Simulation summary

Measurements on GeO2 (P42/mnm) find a thermal conductivity of 52.9 W/(m K) (film, 1100 nm, along c, 300 K, time-domain thermoreflectance). With r2SCAN, we obtain for rutile GeO2 [P42/mnm, #136] (temperature: 300, grain: 20) a lattice thermal conductivity along the most conductive direction at 300 K (BTE, r2SCAN) of 62.22 W m⁻¹ K⁻¹, an isotope-pure κph at T = 300 K, averaged over directions (BTE, r2SCAN) of 49.34 W m⁻¹ K⁻¹, a 4-phonon to total scattering rate ratio for heat-carrying modes (phonon BTE, r2SCAN, 300 K) of 2.5 %, a phonon MFP at 50% of cumulative κL at 300 K from the Boltzmann transport equation with r2SCAN of 61.9 nm, an a-axis lattice thermal conductivity at 300 K (r2SCAN, phonon BTE) of 39.02 W m⁻¹ K⁻¹ and a lattice thermal conductivity along the b axis at 300 K (BTE, r2SCAN) of 39.02 W m⁻¹ K⁻¹.
Calculations on a C-on-O substitution (C_O) in B-Nb2O5 [C2/c, #15] (crystallographic site 8f, atomic coordinates (0.11, 0.45, 0.97)) with HSE06 (remark: further charges may be stable) yield a charge-state transition level (+1/+4) referenced to the VBM of 3.23 eV, a charge-state transition level (+1/+4) under the CBM of 0.87 eV, a charge-state transition level (-2/+1) referenced to the VBM of 3.36 eV and a charge-state transition level (-2/+1) under the CBM of 0.74 eV.